Nb3MoGa [No. 74]
functional: DFT (r2SCAN)
average volume per atom: 16.9 Å³ per atom

Zn2In [Fd-3m]
functional: DFT (r2SCAN)
average volume per atom: 18.1 Å³ per atom

Ba6Mg19Al4 [F-43m]
functional: BEEF-vdW
average volume per atom: 28.6 Å³ per atom

RbInH4 [I41/a]
functional: DFT (r2SCAN)
average volume per atom: 18.6 Å³ per atom

FeCo4Al [No. 12]
functional: DFT (r2SCAN)
average volume per atom: 11.4 Å³ per atom

Mo2FeCoIr4 [No. 47], 2 + 2 superlattice
functional: DFT (r2SCAN)
average volume per atom: 13.5 Å³ per atom

Cs4ReO5 [No. 79]
functional: r2SCAN+rVV10
average volume per atom: 22.6 Å³ per atom

SrNi2Mg3 [No. 191]
functional: BLYP
average volume per atom: 21.5 Å³ per atom

Ti4IrPd [No. 123]
functional: DFT (r2SCAN)
average volume per atom: 15.6 Å³ per atom

RbTlMgI4 [No. 11]
functional: r2SCAN+rVV10
average volume per atom: 42.4 Å³ per atom

Tb(HCO2)3 [R3m]
functional: DFT (r2SCAN)
average volume per atom: 9.5 Å³ per atom

hexagonal manganese arsenide
functional: BLYP
average volume per atom: 17.4 Å³ per atom
experiment: MnAs (Pnma): volume = 16.73 Å³/atom (diffraction)

CoNb4S8 [No. 194]
functional: r2SCAN+rVV10
average volume per atom: 17.5 Å³ per atom

HfZrPt2Pd4 [No. 123], -1.6% biaxial strain in the (110) plane
functional: DFT (PBEsol)
average volume per atom: 15.4 Å³ per atom

Ba2Nb2O7 [No. 12]
functional: hybrid DFT (HSE06)
average volume per atom: 20.5 Å³ per atom

Al2Se5 [No. 12]
functional: PET-MAD-S 1.6+D3(BJ) (machine-learned potential)
average volume per atom: 24.9 Å³ per atom